## Ba-Pd-Cu-Sn compound Ba2PdCu3Sn4 (P-4m2)
r²SCAN results
formation enthalpy: -0.44 eV atom⁻¹

## K2PtPuO6 (Fm-3m)
r²SCAN results
formation enthalpy: -1.88 eV atom⁻¹

## Pt3Al (Cmmm)
GGA-PBEsol results
formation enthalpy: -0.60 eV atom⁻¹
expt.: Pt3Al (P4/mbm): formation enthalpy -280 kJ/mol (quoted from the de Boer 1988 and Pretorius 1991 compilations)

## Y2ZnGeO6 (R3)
GGA-PBEsol results
formation enthalpy: -2.62 eV atom⁻¹

## Ir2TeSeF2 (P3m1), (2,2) superlattice
DFT-LDA results
remark: doubtful: it includes the strain energy of another functional's geometry
formation enthalpy: -0.64 eV atom⁻¹

## Rh-Zn-Ga compound Rh2ZnGa (P4/mmm)
r²SCAN results
formation enthalpy: -0.66 eV atom⁻¹

## Cs2AgCl2F2 (Cmce)
r2SCAN+rVV10 results
formation enthalpy: -2.01 eV atom⁻¹

## magnesium vanadium nitride Mg2VN3 (C2/m)
r²SCAN results
formation enthalpy: -1.04 eV atom⁻¹

## Hf2GeO2 (P-1)
r²SCAN results
formation enthalpy: -2.50 eV atom⁻¹

## Sr-Pd-Cd-Bi compound Sr2Pd3CdBi4 (P-4m2)
MS-B86bl results
remark: doubtful: it includes the strain energy of another functional's geometry
formation enthalpy: -0.57 eV atom⁻¹

## Hf-Mo-Mn compound HfMoMn (Imma)
r²SCAN results
formation enthalpy: -0.14 eV atom⁻¹

## C10H16CoN2O4S4 (P2_1/c)
r2SCAN+rVV10 results
formation enthalpy: -0.20 eV atom⁻¹